PtS (P42/mmc)
functional: DFT-PBEsol
bulk modulus: 149 GPa

Fe3Ni3Ge2 (P-4m2)
functional: DFT (r2SCAN)
bulk modulus: 185 GPa

MnFeNi2 (I4/mmm)
functional: PET-OMat-S (machine-learned potential)
bulk modulus: 94 GPa

AgPt (No. 164)
functional: PET-OMAD-S (machine-learned potential)
bulk modulus: 182 GPa

Al₂CuRh (No. 123)
functional: PET-OMAD-S (machine-learned potential)
bulk modulus: 153 GPa

Eu₂LaN₄U (No. 42)
functional: DFT (r2SCAN)
bulk modulus: 121 GPa

CdMgSe₂ (No. 160)
functional: DFT-PBEsol
bulk modulus: 50 GPa

Heusler ZrNi2In (Fm-3m)
functional: PET-OMAD-S (machine-learned potential)
bulk modulus: 144 GPa

cubic BAs (F-43m), at 10 GPa
functional: DFT-PBEsol
bulk modulus: 180 GPa
observed: BAs (zinc blende, F-43m) at ambient pressure: bulk modulus 148 GPa

ε-H₂Zr, P = 5 GPa
functional: PET-OMAD-S (machine-learned potential)
bulk modulus: 158 GPa
observed: H2Zr (I4/mmm) at ambient pressure: bulk modulus 125 GPa

wurtzite GaN (P63mc)
functional: PET-MAD-S 1.6 (machine-learned potential)
bulk modulus: 189 GPa
observed: bulk modulus 187 GPa (wurtzite, bulk material, high-pressure X-ray diffraction)

Y2O3 (R-3c)
functional: DFT (r2SCAN)
bulk modulus: 148 GPa
observed: Y2O3 (Ia-3): bulk modulus 146 GPa (powder, equation of state)

Al₂C₂W₃Zr (No. 156)
functional: DFT-PBEsol
bulk modulus: 198 GPa

CrF₅Mn (No. 15)
functional: r2SCAN+U
bulk modulus: 87 GPa

GaIr₂LaSn (No. 129)
functional: DFT (r2SCAN)
bulk modulus: 140 GPa

Ni₅Y (No. 216), spin polarization neglected
functional: DFT-PBE
bulk modulus: 145 GPa